When Mn3Cs2Se4 [Ibam, orthorhombic] is calculated with r2SCAN+rVV10, the formation energy from the elements is -1.23 eV per atom.
We ran r2SCAN+rVV10 on Bi5Ti3Na [P6/mmm, hexagonal] and found that its formation energy from the elements is -0.25 eV per atom.
We ran r2SCAN+rVV10 on In2Mg2TlCl7 [C2/m, monoclinic] and found that its formation energy from the elements is -1.64 eV per atom.
We ran HSE06 on Al5InP3Sb3 [P3m1, trigonal] (remark: doubtful: it includes the strain energy of another functional's geometry) and found that its formation energy from the elements is -0.35 eV per atom.
We ran r2SCAN on Pd2Y5Er2Te2 [Imm2, orthorhombic] and found that its formation energy from the elements is -0.95 eV per atom.
When Sn4Mn4Pr3 [Immm, orthorhombic] is calculated with r2SCAN, the formation energy from the elements is -0.54 eV per atom.
We ran LDA on C9H4BrN3S2 [P21/c, monoclinic] (remark: doubtful: it includes the strain energy of another functional's geometry) and found that its formation energy from the elements is 0.09 eV per atom.
We ran PET-OMAD-S (machine-learned potential) on ordered Cd0.6Hg0.4S0.2Se0.8 [R3m, rhombohedral] and found that its formation energy from the elements is -0.43 eV per atom.
When MoTa3 [P4/nmm, tetragonal] is calculated with r2SCAN, the formation energy from the elements is -0.10 eV per atom.
We ran optB86b-vdW on AsS2 [R-3m, rhombohedral] and found that its formation energy from the elements is -0.11 eV per atom.
We ran PBEsol on Nb2Co2GeGa [Pmc21, orthorhombic] and found that its formation energy from the elements is -0.43 eV per atom.
We ran r2SCAN on Sr6Te4SSe [C2/m, monoclinic] and found that its formation energy from the elements is -2.13 eV per atom.
We ran r2SCAN+rVV10 on LiRbTeCl6 [P312, trigonal] and found that its formation energy from the elements is -1.43 eV per atom.
We ran r2SCAN on Na3K3Ge4O [P63mc, hexagonal] and found that its formation energy from the elements is -0.47 eV per atom.
When Pu4Al4O11 [Pm, monoclinic] is calculated with r2SCAN+U, the formation energy from the elements is -3.35 eV per atom.
We ran PET-OMat-S (machine-learned potential) on Cd6HgS7 [R3m, rhombohedral] and found that its formation energy from the elements is -0.57 eV per atom.
We ran r2SCAN+rVV10 on RaBaO4 [Cmmm, orthorhombic] and found that its formation energy from the elements is -2.10 eV per atom.
We ran HSEsol on Pt2Nd [Fd-3m, cubic] and found that its formation energy from the elements is -1.18 eV per atom. In experiments on it, the formation enthalpy is -293.8 kJ/mol (powder, direct synthesis calorimetry).
We ran r2SCAN on Al24OsRe23Si24H [P1, triclinic] (no spin) and found that its formation energy from the elements is -0.49 eV per atom.
We ran r2SCAN+U on NiNa3K3F8 [R-3m, rhombohedral] and found that its formation energy from the elements is -2.82 eV per atom.
When InCo2Ta [Fm-3m, cubic] is calculated with PBEsol, the formation energy from the elements is -0.14 eV per atom.
When RhIrMo2 [P4/mmm, tetragonal] is calculated with PET-MAD-S 1.6 (machine-learned potential), the formation energy from the elements is -0.22 eV per atom.
We ran r2SCAN+rVV10 on ScHgCsI6 [C2, monoclinic] and found that its formation energy from the elements is -1.09 eV per atom.
When Mg2Zn15Al2 [R-3m] is calculated with r2SCAN, the formation energy from the elements is -0.01 eV per atom.